Calculated properties

| compound | symmetry | case | functional | result | lab value |
|---|---|---|---|---|---|
| Mn₃CrSe₆ | R3 | - | r²SCAN | site-resolved magnetic moment (Cr) 3.07 μ_B | - |
| Ba₃SnP₃ | P2₁/c | C_{P}, 4e site at (0.17, 0.13, 0.43), most favorable growth conditions for the defect | r2SCAN+rVV10 with HSE06 band edges | ΔEf(q = +1) with the Fermi energy at the VBM 3.48 eV; ΔEf(q = 0) with the Fermi energy at the VBM 3.60 eV; ΔEf(q = -1) with the Fermi energy at the VBM 3.93 eV | - |
| IrGe₄ | P3₁21 | Cd_{Ge} (site 2 of 3), 1 out of 24 | r²SCAN | density of states within about 0.4 eV of the Fermi energy 0.264 states/eV per atom | - |
| Mg₂I₃Cl | C2/m | - | r2SCAN+rVV10 | hull distance 28 meV per atom; atomization energy per atom 3.00 eV per atom; calculated density 3.93 g/cm³; E_form (SOC) -1.432 eV per atom | - |
| AgScSe2 | Fd-3m | - | HSE06 | calculated minimum direct energy gap 2.31 eV | - |
| VPt₆Pd | P4/mmm | - | PBEsol | calculated bandgap energy 0.0 eV | - |
| Fe₂Pd₈Sb | C2/m | - | r²SCAN | shear elastic modulus 46.8 GPa; Young modulus 128 GPa; lateral contraction ratio ν 0.37; calculated density 10.9 g/cm³; incompressibility K 166 GPa; Ranganathan–Ostoja-Starzewski anisotropy index 1.1 | - |
| Pb₃MnBr₈ | C222 | - | r2SCAN+U+rVV10 | magnetic moment per atom 0.4 μB per atom | - |
| CsSc₂ThTe₂ (001) | P4mm | - | r²SCAN | surface energy per unit area 0.2 J m⁻² | - |
| HgNi₂S₃ | P-3m1 | - | r²SCAN | Bader partial charge averaged over Hg sites 0.31 e; Bader partial charge averaged over Ni sites 0.61 e; Bader partial charge averaged over S sites -0.51 e | - |
| AlSb₂S₄Br | C2/m | - | r2SCAN+rVV10 | minimum aluminum–sulfur bond distance d_min 2.41 Å; minimum antimony–sulfur bond distance d_min 2.56 Å; minimum antimony–bromine bond distance d_min 3.17 Å | - |
| In₂SnO₅ | Cmcm | Vac_{Sn} | r2SCAN with HSE06 band edges | E_ZPL (hole capture, initial charge -1) 1.49 eV; structural relaxation energy after a defect of charge -1 captures a hole 0.60 eV; classical activation energy for non-radiative capture of a hole by the defect with charge -1 0.33 eV; emission maximum assuming radiative hole capture by a center of charge -1 0.89 eV | - |
| LiTlNpI₆ | P-31c | - | r2SCAN+U | minimum neptunium–iodine bond distance d_min 3.01 Å; minimum lithium–iodine bond distance d_min 3.03 Å; minimum thallium–iodine bond distance d_min 3.48 Å | - |
| Dy₃Cu₄Ge₄ | Immm | - | r²SCAN | minimum copper–germanium bond distance d_min 2.47 Å; minimum dysprosium–germanium bond distance d_min 2.92 Å | - |
| Li₂MnRuO₆ | C2 | - | r2SCAN+U shifted to the HSE06 gap | calculated optical absorption onset relative to Eg 0.00 eV; direct optical absorption onset E_onset at 10 μm⁻¹ 1.61 eV; direct-transition absorption coefficient α(589 nm) 17 per μm; ideal solar conversion efficiency of a 0.5 micron thick PV cell without phonon-assisted absorption 30.4 % | - |
| Ca2V(HPO4)2(PO4)·H2O | C2/c | - | r2SCAN+U | cell volume per atom 11 Å^3/atom | volume = 10.66 Å³/atom (296 K, diffraction) |
| YWN₃ | Pm | - | PET-OMat-S (machine-learned potential) | lowest Γ-point phonon frequency excluding acoustic modes (imaginary reported as negative) 153.9 cm⁻¹ | - |
| Zr₃S₃Se₂Te | Cm | (001)-plane biaxial strain: -4.5% | r2SCAN+D3(BJ) | a-axis lattice constant 18.61 Å; lattice parameter b 3.591 Å; unit-cell edge length c 6.406 Å; calculated density 5.091 g/cm³; mean NN distance 2.587 Å; d_min(Se–first shell) 2.633 Å | - |
| yttrium borate | Cmcm | - | r²SCAN | B/G ratio 1.72; P-wave velocity VP 8.32 km/s; vt 4.76 km/s; mean sound speed 5.29 km/s; Debye characteristic temperature 710 K; amorphous limit of the lattice thermal conductivity 2.0 W/mK | - |
| La₂RuCu₂ | C2/m | - | r²SCAN | bare plasma frequency ωpl 2.54 eV; RMS Fermi velocity 2.78 ×10⁵ m/s; ρλ 22.8 ×10⁻¹⁶ Ω m²; min. plasma freq. 2.25 eV; largest intraband plasma frequency 2.81 eV; product of resistivity and electron mean free path along the most favourable axis 18.2 ×10⁻¹⁶ Ω m² | - |
| ZrNbNi₁₂Sb₂ | I4/mmm | - | vdW-DF-cx | density of states within about 0.4 eV of the Fermi energy 0.596 states/eV per atom | - |
| CsMgVO₄ | P2₁/m | - | r²SCAN | calculated bandgap energy 4.0 eV | - |
| BaAu₆Sn₄ | P-6 | - | r²SCAN | total DOS at the Fermi energy calculated with SOC 0.32 per eV per atom | - |
| KOsSbO₆ | Imma | - | r²SCAN | saturation magnetization 0.18 T; spin polarization at the Fermi level 100 % | - |
| lead selenite | P2₁/m | - | r2SCAN+rVV10 | F_vib(50 K) 54 meV per atom; F_vib(100 K) 49 meV per atom; F_vib(200 K) 32 meV per atom; F_vib(298 K) 5 meV per atom; F_vib(600 K) -114 meV per atom; F_vib(1000 K) -327 meV per atom | - |
| PbS(100)/CaO(100) interface | - | - | r2SCAN+rVV10 | separation work 0.520 J m⁻²; minimum distance across the interface d_min 2.46 Å; interface dipole Δ 1.04 eV | - |
| Bi₂ZnO₆ | P-31m | temp. 300 K | r²SCAN | phonon frequency below which 50% of the heat is carried for a grain size of 100 nm 72 cm⁻¹; phonon frequency below which 90% of the heat is carried for a grain size of 100 nm 338 cm⁻¹ | - |
| CdHgSeS | R3m | periodic 1/1 multilayer | HSE06 | cell volume per atom 22 Å^3/atom | - |
| TiSnO₃ | I4/m | - | r2SCAN+U | cell volume per atom 14 Å^3/atom | - |
| La2Ni3Si2 | P21/c | - | r²SCAN | unscreened Drude plasma frequency ħω_p 1.77 eV; lowest of the three principal unscreened plasma energies 1.55 eV; lowest volume plasmon energy Ep 13.77 eV; solar absorptance of an opaque sample 44 %; visible light transmittance of a 10 nm film 26 %; width of the hyperbolic region 0.00 eV | - |
| arsenopyrite-type RuSbTe | P21/c | neutral Te vacancy, Te-rich | r²SCAN | change in total magnetic moment 0.0 μ_B | - |
| In₂Te₂S | Imm2 | - | r2SCAN+rVV10 | mean atoms-in-molecules (AIM) basin volume for In 22.8 Å^3; mean atoms-in-molecules (AIM) basin volume for Te 41.9 Å^3; mean atoms-in-molecules (AIM) basin volume for S 34.1 Å^3 | - |